DFT results

DFT-r2SCAN predicts that tetragonal Cu2AgZn3 (space group P4/mmm) has a shear modulus μ of 34.8 GPa, a Young's modulus of 95.6 GPa, a Poisson's ratio ν of 0.37, a crystal density of 8.86 g/cc, a bulk modulus −V(∂P/∂V) of 124 GPa and a universal anisotropy index A^U of 9.9.
DFT-r2SCAN predicts that tetragonal Zr10MnSb5 (space group I422) has a shear modulus μ of 57 GPa and a Young's modulus of 147 GPa.
r²SCAN+rVV10 gives Cu2SnSeS2 (space group Cc) a shear modulus μ of 27 GPa and a Young's modulus of 73 GPa.
r²SCAN+rVV10 predicts that NaSn(C2O4)F·H2O (space group P-1) has a shear modulus μ of 11.3 GPa, a Young's modulus of 29.3 GPa, a Poisson's ratio ν of 0.29, a crystal density of 3.05 g/cc, a bulk modulus −V(∂P/∂V) of 18.1 GPa and a universal anisotropy index A^U of 5.5.
DFT-r2SCAN gives tetragonal Mo5Si3 a shear modulus μ of 131 GPa, a Young's modulus of 336 GPa, a Poisson's ratio ν of 0.28, a crystal density of 8.24 g/cc, a bulk modulus −V(∂P/∂V) of 256 GPa and a universal anisotropy index A^U of 0.07. Measurements on it find a shear modulus of 126 GPa (single crystal, average of single-crystal elastic constants), a Young's modulus of 323 GPa (single crystal, average of single-crystal elastic constants), a Poisson's ratio of 0.278 (single crystal, average of single-crystal elastic constants), a density of 8.19 g/cm³ (W5Si3 type) and a bulk modulus of 242 GPa (single crystal, average of single-crystal elastic constants).
DFT-r2SCAN predicts that cubic Fe4CoRh3 (space group Im-3m) has a shear modulus μ of 82 GPa and a Young's modulus of 217 GPa.
DFT-r2SCAN gives tetragonal RuCuZn2 (space group P4/mmm) a shear modulus μ of 78.1 GPa, a Young's modulus of 204 GPa, a Poisson's ratio ν of 0.30, a crystal density of 9.51 g/cc, a bulk modulus −V(∂P/∂V) of 174 GPa and a universal anisotropy index A^U of 1.3.
r²SCAN+rVV10 predicts that rhombohedral BiSb3Te3 (space group R-3m) has a shear modulus μ of 21.6 GPa, a Young's modulus of 53.5 GPa, a Poisson's ratio ν of 0.24, a crystal density of 6.90 g/cc, a bulk modulus −V(∂P/∂V) of 30.9 GPa and a universal anisotropy index A^U of 2.1.
DFT-r2SCAN gives tetragonal Ca2Pt3AgSi4 (space group P-4m2) a shear modulus μ of 45.1 GPa, a Young's modulus of 121 GPa, a Poisson's ratio ν of 0.34, a crystal density of 8.29 g/cc, a bulk modulus −V(∂P/∂V) of 127 GPa and a universal anisotropy index A^U of 0.43.
r²SCAN+rVV10 gives tetragonal Ag3SnSe4 (space group I-42m) a shear modulus μ of 9.0 GPa, a Young's modulus of 25.5 GPa, a Poisson's ratio ν of 0.42, a crystal density of 5.89 g/cc, a bulk modulus −V(∂P/∂V) of 55.3 GPa and a universal anisotropy index A^U of 1.8.
DFT-r2SCAN gives Mg6Ga2Al (space group C2/m) a shear modulus μ of 23.9 GPa, a Young's modulus of 61.7 GPa, a Poisson's ratio ν of 0.29, a crystal density of 2.91 g/cc, a bulk modulus −V(∂P/∂V) of 49.0 GPa and a universal anisotropy index A^U of 0.12.
r²SCAN+rVV10 gives Mg2HgZnSe4 (space group I-42m) a shear modulus μ of 18 GPa and a Young's modulus of 49 GPa.
DFT-r2SCAN gives rhombohedral HfTi2Fe9 (space group R-3m) a shear modulus μ of 93.3 GPa, a Young's modulus of 234 GPa, a Poisson's ratio ν of 0.25, a crystal density of 8.03 g/cc, a bulk modulus −V(∂P/∂V) of 158 GPa and a universal anisotropy index A^U of 0.13.
DFT-r2SCAN predicts that rhombohedral Sr2LaMg9 (space group R-3m) has a shear modulus μ of 17.8 GPa, a Young's modulus of 45.3 GPa, a Poisson's ratio ν of 0.27, a crystal density of 2.56 g/cc, a bulk modulus −V(∂P/∂V) of 32.5 GPa and a universal anisotropy index A^U of 0.21.
r²SCAN+U+rVV10 gives K2Pd2V2OS7 (space group P21) a shear modulus μ of 9 GPa and a Young's modulus of 24 GPa.
r²SCAN+rVV10 predicts that GaS (space group R-3m) has a shear modulus μ of 22.8 GPa, a Young's modulus of 56.5 GPa, a Poisson's ratio ν of 0.24, a crystal density of 3.91 g/cc, a bulk modulus −V(∂P/∂V) of 29.7 GPa and a universal anisotropy index A^U of 3.2. Experiment gives GaS (P63/mmc) a bulk modulus of 37 GPa. Experiment gives GaS (hexagonal, P63/mmc) a density of 3.75 g/cm³.
DFT-r2SCAN predicts that hexagonal LaPd5 (space group P6/mmm) has a shear modulus μ of 47 GPa and a Young's modulus of 126 GPa.
DFT-r2SCAN gives tetragonal La2GeMoO8 (space group I-4) a shear modulus μ of 33.0 GPa, a Young's modulus of 91.4 GPa, a Poisson's ratio ν of 0.38, a crystal density of 5.82 g/cc, a bulk modulus −V(∂P/∂V) of 131 GPa and a universal anisotropy index A^U of 3.3.
DFT-r2SCAN gives Mn3Cu4Si (space group R-3m) a shear modulus μ of 53 GPa and a Young's modulus of 137 GPa.
DFT-r2SCAN predicts that cubic TiCrMnIr (space group F-43m) has a shear modulus μ of 101 GPa, a Young's modulus of 253 GPa, a Poisson's ratio ν of 0.25, a crystal density of 10.1 g/cc, a bulk modulus −V(∂P/∂V) of 167 GPa and a universal anisotropy index A^U of 0.28.
r²SCAN+rVV10 gives rhombohedral Ba8Pt3As (space group R-3m) a shear modulus μ of 6.0 GPa, a Young's modulus of 15.9 GPa, a Poisson's ratio ν of 0.33, a crystal density of 5.25 g/cc, a bulk modulus −V(∂P/∂V) of 14.7 GPa and a universal anisotropy index A^U of 1.5.
r²SCAN+rVV10 gives Cu2BeGeTe4 (space group I-4) a shear modulus μ of 31 GPa and a Young's modulus of 80 GPa.
r²SCAN+rVV10 gives orthorhombic AgGaTeSe (space group I2_12_12_1) a shear modulus μ of 15.7 GPa, a Young's modulus of 42.8 GPa, a Poisson's ratio ν of 0.36, a crystal density of 5.86 g/cc, a bulk modulus −V(∂P/∂V) of 52.2 GPa and a universal anisotropy index A^U of 0.66.
r²SCAN+U predicts that monoclinic YVF7 (space group P2_1/c) has a shear modulus μ of 35.7 GPa, a Young's modulus of 87.7 GPa, a Poisson's ratio ν of 0.23, a crystal density of 3.70 g/cc, a bulk modulus −V(∂P/∂V) of 52.1 GPa and a universal anisotropy index A^U of 2.0.
r²SCAN+rVV10 gives monoclinic H3PO4 (space group P2_1/c) a shear modulus μ of 14.4 GPa, a Young's modulus of 34.9 GPa, a Poisson's ratio ν of 0.21, a crystal density of 2.15 g/cc, a bulk modulus −V(∂P/∂V) of 18.6 GPa and a universal anisotropy index A^U of 1.2. In experiments on it, the density is 2 g/cm³ (flotation).
DFT-r2SCAN gives Hf2MoAl3 (space group R-3m) a shear modulus μ of 100 GPa, a Young's modulus of 245 GPa, a Poisson's ratio ν of 0.22, a crystal density of 8.47 g/cc, a bulk modulus −V(∂P/∂V) of 147 GPa and a universal anisotropy index A^U of 0.13.
r²SCAN+rVV10 predicts that zero-dimensional perovskite Cs4PbBr6 has a shear modulus μ of 8.0 GPa, a Young's modulus of 20.2 GPa, a Poisson's ratio ν of 0.26, a crystal density of 4.40 g/cc, a bulk modulus −V(∂P/∂V) of 14.2 GPa and a universal anisotropy index A^U of 0.25. Measurements on Cs4PbBr6 (R-3c) find a bulk modulus of 10.5 GPa (single crystal, high-pressure single-crystal XRD).
DFT-r2SCAN predicts that monoclinic Ge2ON2 (space group Cc) has a shear modulus μ of 55 GPa and a Young's modulus of 137 GPa.
DFT-r2SCAN predicts that tetragonal La2FeZnC (space group P4/mmm) has a shear modulus μ of 38.7 GPa, a Young's modulus of 99.3 GPa, a Poisson's ratio ν of 0.28, a crystal density of 6.32 g/cc, a bulk modulus −V(∂P/∂V) of 75.8 GPa and a universal anisotropy index A^U of 1.6.
DFT-r2SCAN gives orthorhombic Sc6Zn5In (space group Immm) a shear modulus μ of 48.0 GPa, a Young's modulus of 120 GPa, a Poisson's ratio ν of 0.25, a crystal density of 5.14 g/cc, a bulk modulus −V(∂P/∂V) of 80.4 GPa and a universal anisotropy index A^U of 1.6.
r²SCAN+rVV10 predicts that La4SbSe3 (space group I4/mmm) has a shear modulus μ of 36.2 GPa, a Young's modulus of 92.6 GPa, a Poisson's ratio ν of 0.28, a crystal density of 6.35 g/cc, a bulk modulus −V(∂P/∂V) of 69.8 GPa and a universal anisotropy index A^U of 2.5.
DFT-r2SCAN predicts that Ba5Mg4Au4 (space group I4/m) has a shear modulus μ of 10.8 GPa, a Young's modulus of 29.1 GPa, a Poisson's ratio ν of 0.35, a crystal density of 6.52 g/cc, a bulk modulus −V(∂P/∂V) of 32.3 GPa and a universal anisotropy index A^U of 0.17.